Computed values

HSE06 gives anatase titania (under uniaxial strain of -0.75% in the [100] direction) a calculated band gap of 3.67 eV. Experiment gives unstrained TiO2 (anatase, I41/amd) a band gap of 3.29 eV. HSE06 gives AgAlBr₃Cl [P1] a calculated band gap of 4.59 eV. r²SCAN gives CrCo2Rh [I-4m2] a calculated band gap of 0.00 eV. r²SCAN gives Ti₂MnAl [P4/mmm] a calculated band gap of 0.00 eV. HSEsol predicts that cesium silver bismuth chloride double perovskite [Fm3̄m] has a calculated band gap of 2.67 eV. When it is measured, the band gap is 2.77 eV (cubic double perovskite, powder, optical absorption). r²SCAN predicts that VCr₂Ge [P4₂/mmc] has a calculated band gap of 0.00 eV. r2SCAN+SOC gives TaMo₂ [P4/mmm] a calculated band gap of 0.00 eV. PBEsol+DMFT gives FeB [Cmcm] a calculated band gap of 0.00 eV. In experiments on FeB (Pnma), the band gap is 0 eV (a metal, no gap). GW (G0W0 from HSE06) gives I2Br [C2] (-1% uniaxial strain along [100]) (remark: doubtful: the step to a band edge, which was taken from another method's bands, may not hold here) a calculated band gap of 2.90 eV. HSE06 gives BaPrAlO₄ [Cmcm] a calculated band gap of 3.75 eV. HSE06+D3 gives MgAsSe₃ [R3̄] a calculated band gap of 2.49 eV. GGA-PBEsol gives ScGaO3 [P63/mmc] a calculated band gap of 2.85 eV. HSE06 predicts that CrP₄O₁₂ [P1̄] has a calculated band gap of 1.42 eV. r²SCAN gives LiSmGe2 [Pnma] (remark: 4f levels left out) a calculated band gap of 0.00 eV. r2SCAN+U gives CeMnCl6 [P2/c] a calculated band gap of 0.80 eV. HSE06 predicts that Na2FeSnF6 [P1] has a calculated band gap of 3.42 eV. r2SCAN+rVV10 predicts that InNi₈CuSn₂ [P3m1] (constrained to the PdNi₈CuSn₂ lattice) has a calculated band gap of 0.00 eV. mTASK predicts that pilsenite (Bi₄Te₃) has a calculated band gap of 0.00 eV. HSE06 gives Ag₃IrF₈ [C2] a calculated band gap of 0.34 eV. r²SCAN predicts that NbRh8 [I4/mmm] has a calculated band gap of 0.00 eV. r²SCAN gives Ba₃Rh(BO₃)₃ [R3̄] a calculated band gap of 2.23 eV. vdW-DF3-opt1 gives ω-molybdenum a calculated band gap of 0.00 eV. In the lab, Mo (Im-3m) shows a band gap of 0 eV (a metal, no gap). r²SCAN gives Y₄Ni₂AlGe₄ [C2/m] a calculated band gap of 0.00 eV. HSE06 gives a random alloy of Cu2CdSnTe3Se [I-42m] a calculated band gap of 0.64 eV.